| crystal | symmetry | experiment | functional | remark | result |
|---|---|---|---|---|---|
| SnPd4Te5 | C2/m | - | r2SCAN+rVV10 | - | distance to the convex hull 100 meV atom⁻¹; cohesive energy of the solid 3.68 eV atom⁻¹; density of states at the Fermi energy 0.44 per eV per atom; Sommerfeld parameter γ from the bare DOS at EF 10.4 mJ/(mol K²); volumetric mass density 7.89 g/cc; DFT+SOC formation energy -0.301 eV atom⁻¹ |
| Al3Pd2La2 | C2/m | - | DFT-r2SCAN | - | distance to the convex hull 33 meV atom⁻¹; cohesive energy of the solid 4.61 eV atom⁻¹; density of states at the Fermi energy 0.64 per eV per atom; Sommerfeld parameter γ from the bare DOS at EF 10.50 mJ/(mol K²); volumetric mass density 6.28 g/cc |
| FeRuAlSi | F-43m | - | DFT-r2SCAN | - | distance to the convex hull 99 meV atom⁻¹; cohesive energy of the solid 5.26 eV atom⁻¹; density of states at the Fermi energy 0.59 per eV per atom; Sommerfeld parameter γ from the bare DOS at EF 5.56 mJ/(mol K²); volumetric mass density 7.46 g/cc |
| Pt2CoV2 | C2/m | - | DFT-r2SCAN | - | distance to the convex hull 116 meV atom⁻¹; cohesive energy of the solid 5.51 eV atom⁻¹; density of states at the Fermi energy 0.68 per eV per atom; Sommerfeld parameter γ from the bare DOS at EF 7.95 mJ/(mol K²); volumetric mass density 13.33 g/cc; DFT+SOC formation energy -0.424 eV atom⁻¹ |
| TbPo | Fm-3m | - | r2SCAN+rVV10 | 4f levels left out | distance to the convex hull 66 meV atom⁻¹; density of states at the Fermi energy 0.63 per eV per atom; Sommerfeld parameter γ from the bare DOS at EF 2.96 mJ/(mol K²); volumetric mass density 9.79 g/cc; DFT+SOC formation energy -1.048 eV atom⁻¹ |
| gamma-Ga | - | Ga (Cmce): cohesive energy 272 kJ/mol (heat of sublimation), Sommerfeld coefficient 0.6 mJ/(mol K²); Ga (orthorhombic, A11, Cmce): density 5.907 g/cm³ | DFT-r2SCAN | - | distance to the convex hull 83 meV atom⁻¹; cohesive energy of the solid 2.76 eV atom⁻¹; density of states at the Fermi energy 0.29 per eV per atom; Sommerfeld parameter γ from the bare DOS at EF 0.69 mJ/(mol K²); volumetric mass density 6.34 g/cc |
| Mg3Pd2Cu | P4/mmm | - | DFT-r2SCAN | - | distance to the convex hull 25 meV atom⁻¹; cohesive energy of the solid 3.37 eV atom⁻¹; density of states at the Fermi energy 0.34 per eV per atom; Sommerfeld parameter γ from the bare DOS at EF 4.86 mJ/(mol K²); volumetric mass density 6.22 g/cc |
| SnMgSb | P21/m | - | r2SCAN+rVV10 | - | distance to the convex hull 97 meV atom⁻¹; cohesive energy of the solid 2.87 eV atom⁻¹; density of states at the Fermi energy 0.24 per eV per atom; Sommerfeld parameter γ from the bare DOS at EF 1.71 mJ/(mol K²); volumetric mass density 5.39 g/cc; DFT+SOC formation energy -0.180 eV atom⁻¹ |
| InMg2La8 | C2/m | - | DFT-r2SCAN | - | distance to the convex hull 35 meV atom⁻¹; cohesive energy of the solid 3.55 eV atom⁻¹; density of states at the Fermi energy 1.04 per eV per atom; Sommerfeld parameter γ from the bare DOS at EF 27.0 mJ/(mol K²); volumetric mass density 5.60 g/cc |
| CrAg2K3F9 | P-3m1 | - | r2SCAN+U | - | distance to the convex hull 22 meV atom⁻¹; density of states at the Fermi energy 0.19 per eV per atom; Sommerfeld parameter γ from the bare DOS at EF 6.6 mJ/(mol K²); volumetric mass density 3.93 g/cc |
| Al5Pd3Mg2 | Cmc21 | - | DFT-r2SCAN | - | distance to the convex hull 74 meV atom⁻¹; cohesive energy of the solid 3.92 eV atom⁻¹; density of states at the Fermi energy 0.30 per eV per atom; Sommerfeld parameter γ from the bare DOS at EF 7.0 mJ/(mol K²); volumetric mass density 5.09 g/cc |
| PtBiSe | P213 | - | DFT-r2SCAN | - | distance to the convex hull 0.0 meV atom⁻¹; cohesive energy of the solid 3.89 eV atom⁻¹; density of states at the Fermi energy 0.47 per eV per atom; Sommerfeld parameter γ from the bare DOS at EF 3.36 mJ/(mol K²); volumetric mass density 11.66 g/cc; DFT+SOC formation energy -0.318 eV atom⁻¹ |